Simulation summary

| Compound | Symmetry | Case | Theory | Remark | Result | measured |
|---|---|---|---|---|---|---|
| a-Zr30.9La5.5O50.9N12.7 | - | - | r2SCAN+rVV10 | a learned potential made the glass | mean Born effective charge of lanthanum 4.34 e; mean Born effective charge of nitrogen -3.33 e; mean Born effective charge of oxygen -2.70 e; mean Born effective charge of zirconium 5.04 e | - |
| I4/mmm Sr2TiO4(001) on P4/nmm LaOF(001), fit 3 | - | - | r2SCAN+rVV10 | - | interface separation energy 0.772 J m-2; shortest film–substrate distance 2.37 Å; dipole potential step across the interface -1.45 eV | - |
| Ca2La2Ir3RuSn4 | Fmm2 | - | r2SCAN meta-GGA | - | volumetric mass density 8.634 g cm⁻³; mean nearest-neighbor separation 2.822 Å; cell length a 8.986 Å; unit-cell parameter b 9.019 Å; lattice parameter c 14.34 Å; mean Ru–neighbor distance (4 nearest neighbors) 2.681 Å | - |
| Y3PdGa3Ge2 | P-62m | - | r2SCAN meta-GGA | - | PDOS(E_F) of yttrium 4d orbitals per eV per atom of Y 0.55; PDOS(E_F) of palladium 4d orbitals per eV per atom of Pd 0.29; PDOS(E_F) of gallium 4s orbitals per eV per atom of Ga 0.078; PDOS(E_F) of gallium 4p orbitals per eV per atom of Ga 0.22; PDOS(E_F) of germanium 4s orbitals per eV per atom of Ge 0.038; PDOS(E_F) of germanium 4p orbitals per eV per atom of Ge 0.16 | - |
| Sr2LaAlO5 | Ima2 | site: Sr2 | r2SCAN+U, at the ground state's structure | - | estimated depth of the Ce³⁺ 5d level below the conduction band edge 0.90 eV | - |
| ZrTiIr4Cu2 | P4/mmm | at 6 GPa | SevenNet-l3i5 (machine-learned potential) | doubtful: it relaxed to a cell whose proportions differ from the given one's by over 8% | volume per atom 15 Å³ per atom | - |
| Ca2AgSn | Fm-3m | - | r2SCAN meta-GGA | - | calculated energy gap 0.0 eV | - |
| Hf2CuGe4 | Cmcm | (131) slab | r2SCAN meta-GGA | - | workfunction 4.4 eV | - |
| La2Y3Sn2 | C2/m | - | r2SCAN meta-GGA | - | PDOS(E_F) of lanthanum 5d orbitals per eV per atom of La 0.57; PDOS(E_F) of lanthanum 4f orbitals per eV per atom of La 0.061; PDOS(E_F) of yttrium 4d orbitals per eV per atom of Y 0.67; PDOS(E_F) of tin 5s orbitals per eV per atom of Sn 0.006; PDOS(E_F) of tin 5p orbitals per eV per atom of Sn 0.087 | - |
| FeNi2 | C2/m | - | r2SCAN meta-GGA | - | plasma frequency 6.22 eV; Fermi velocity v_F (rms) 5.16 ×10⁵ m/s; product of resistivity and mean free path 9.69 ×10⁻¹⁶ Ω m²; minimum unscreened plasma frequency 6.16 eV; largest principal value of ω_p 6.30 eV; resistivity scaling figure of merit ρλ for the best axis 8.80 ×10⁻¹⁶ Ω m² | - |
| amorphous Al39Hf37Nb24 oxide | - | - | r2SCAN+rVV10 | a learned potential made the glass | specific mass 6.20 g cm⁻³ | - |
| Sr5Fe4WO15 | C2/m | - | r2SCAN+U | - | modulus of elasticity in shear 86.1 GPa; E 219 GPa; Poisson ratio 0.27; volumetric mass density 6.03 g cm⁻³; B 162 GPa; universal elastic anisotropy index 0.27 | - |
| ThCl4 | I41/amd | - | r2SCAN meta-GGA | - | E_g (r2SCAN, no SOC) 4.19 eV | - |
| Y2Mg17 | R-3m | - | r2SCAN meta-GGA | - | CIE 1976 lightness 90; CIE 1976 a* coordinate 0.00; colour coordinate b* -1; chroma C* 1 | - |
| ZnGaAl6 | P4/mmm | - | r2SCAN meta-GGA | - | bare intraband plasma frequency ħω_p 11.27 eV; smallest eigenvalue of the unscreened plasma frequency tensor 11.19 eV; lowest plasmon energy ħω_pl 15.41 eV; LSPR quality factor −ε′/ε″ (λ = 633 nm) 1.4; total solar absorptance of an opaque surface 10 %; visible light transmittance of a 10 nm film 7 % | - |
| C40 TaSi2 | P6222 | - | r2SCAN meta-GGA | - | incompressibility 196 GPa | bulk modulus = 192.5 GPa (295 K, resonant ultrasound spectroscopy) |
| AgNi2IO6 | R3 | -1% biaxial strain in the (0001) plane | HSE06 hybrid DFT | not the ground state | maximum site-projected spin moment 1.775 μB; total energy per atom referenced to zero strain 1.981 meV per atom; average in-plane normal stress (+ tensile, − compressive) -2.754 GPa | - |
| C12H16INO2S | P21 | - | r2SCAN+rVV10 | - | magnitude of C_Q(S) 5.87 MHz; max. NQR freq. (S) 2.93 MHz; I-site V_zz 102 ×10²¹ V/m²; EFG asymmetry (I) 0.06; magnitude of C_Q(I) 1698 MHz; max. NQR freq. (I) 509 MHz | - |
| LuTa7O19 | P-6c2 | at T = 300 K | r2SCAN meta-GGA | - | 50% quantile of the κ_L-weighted phonon frequency distribution 72 cm⁻¹; 90% quantile of the κ_L-weighted phonon frequency distribution 301 cm⁻¹ | - |
| La2NiAuZn | P21/m | - | r2SCAN meta-GGA | - | plasma frequency 2.98 eV; Fermi velocity v_F (rms) 2.95 ×10⁵ m/s; product of resistivity and mean free path 18.2 ×10⁻¹⁶ Ω m²; minimum unscreened plasma frequency 2.41 eV; largest principal value of ω_p 3.38 eV; resistivity scaling figure of merit ρλ for the best axis 14.2 ×10⁻¹⁶ Ω m² | - |
| Fe5Co3 | Pmmm | - | r2SCAN meta-GGA | - | total magnetic moment per atom 2.4 μB per atom | - |
| CuAlSnSe4 | I-4 | at T = 300 K | r2SCAN+rVV10 | - | 50% quantile of the κ_L-weighted phonon frequency distribution 33 cm⁻¹; 90% quantile of the κ_L-weighted phonon frequency distribution 59 cm⁻¹ | - |
| La2IrAgC | P4/mmm | - | r2SCAN meta-GGA | - | dip position in the reflection spectrum 560 nm; R at the reflectance dip 45 % | - |
| ZrTa3Ge4Te4 | I4mm | - | rVV10 | - | density of states within about 0.4 eV of the Fermi energy 0.453 states/eV per atom; shear modulus (VRH average) 28.69 GPa; Young's modulus E in the Hill approximation 72.52 GPa; second-order elastic constant C11 168.9 GPa; second-order elastic constant C12 25.48 GPa; second-order elastic constant C13 22.41 GPa | - |
| CaCu3Pt4O12 | Im-3 | - | HSE06 hybrid DFT | - | calculated energy gap 2.0 eV | - |
| Mg2Co3Sn | P63/mmc | - | r2SCAN + spin-orbit coupling | - | anisotropy constant K 2.34 MJ/m³; magneto-crystalline anisotropy energy E_MCA 0.45 meV per magnetic atom; μ₀H_a 10 T; κ (magnetic hardness) 2.95; upper bound on (BH)_max 67 kJ/m³; spin magnetization μ₀M 0.58 T | - |
| Mg2NiRh5Si2 | P4/mbm | double counting: fixed, bands: r2scan, kelvin: 600 | r2SCAN+DMFT at 600 K with a fixed double counting, paramagnetic | - | paramagnetic DMFT band gap 0.0 eV; largest long-lived local moment of the paramagnet along a single axis from dynamical mean-field theory 0.60 μB; largest equal-time local moment ⟨m_z²⟩^(1/2) from dynamical mean-field theory (DMFT) 1.09 μB | - |
| KLiNb2O6 | R3m | - | RPA@r2SCAN | - | formation energy per atom -2.6 eV per atom | - |
| NbTi2Te6 | C2/m | - | r2SCAN+D3(BJ) | - | mean interlayer spacing ⟨d⟩ 6.907 Å | - |
| MgPd2PtO6 | Cmmm | at T = 300 K | r2SCAN meta-GGA | - | κ_lat 25 W/m-K; isotopically pure lattice thermal conductivity 26 W/m-K; phonon thermal conductivity κ_ph in grains of size 100 nm 12 W/m-K; lattice heat diffusivity 9.1 mm²/s; constant-volume heat capacity 2.75 MJ/(m³ K); specific-heat-weighted anharmonic phonon linewidth in percent of frequency 1.4 | - |
| CaInP | P3m1 | - | r2SCAN+rVV10 shifted to the HSE06 gap | - | calculated absorption onset energy minus bandgap 1.02 eV; photon energy at which the direct absorption coefficient reaches 10 μm⁻¹ 2.19 eV; direct optical absorption coefficient α at λ = 589 nm 7.1 per μm; ideal PCE at 0.5 μm absorber thickness (direct transitions only) 10.0 % | - |
| RbNaCuBr4 | P-1 | - | r2SCAN+U+rVV10 | - | formation energy per atom -1.2 eV per atom | - |